formula, symmetry, system, functional, remark, calculated band gap E_g [eV], measured
PtK2Sb2, Cmcm, -, HISS, -, 1.26, -
Pb4Se3Te, Pmmm, -, DFT (LDA), -, 0.00, -
CuPSe, Pnma, "(001) surface, 10.7 Å film", hybrid DFT (HSE06), -, 0.00, -
Bi2OS2, P4/nmm, -, hybrid DFT (HSE06), -, 1.31, "band gap 0.99 eV (tetragonal layered, CeOBiS2 type, powder, diffuse reflectance)"
BaSrSnBiO6, F-43m, -, hybrid DFT (HSE06), -, 0.00, -
L12 Al3Tm, -, -, hybrid DFT (HSE06), -, 0.00, -
AuCu2AsS4, I-42m, -, hybrid DFT (HSE06), -, 0.75, -
GaIr3La2Si4, P-4m2, pressure: 6 GPa, v2-sregTM, -, 0.00, -
Cs2LiPuBr6, P-3m1, -, hybrid DFT (HSE06), -, 3.53, -
tetragonal yttrium oxyfluoride, -, -, hybrid DFT (HSE06), -, 6.64, YOF (R-3m): band gap 7.2 eV (powder)
VZr3Sb2As2, P-6m2, -, PBEsol+DMFT, -, 0.00, -
La3PAs2, Immm, "(100)-oriented surface, 8.6 Å thick film", DFT (PBEsol), doubtful: the gap is so narrow that the bands may be crossed or inverted, 0.14, -
BeKSb, P63/mmc, -, hybrid DFT (HSE06), -, 1.38, -
Pb4SnS5, C2/m, "(010) surface, 6.2 Å film", DFT (PBEsol), -, 0.00, "bulk Pb0.8Sn0.2S (alloy, Pnma): band gap 1.22 eV (295 K, diffuse reflectance)"
TaZrN, P4/nmm, -, hybrid DFT (HSE06), -, 0.00, -
K2Ag, P6/mmm, -, DFT (r2SCAN), -, 0.00, -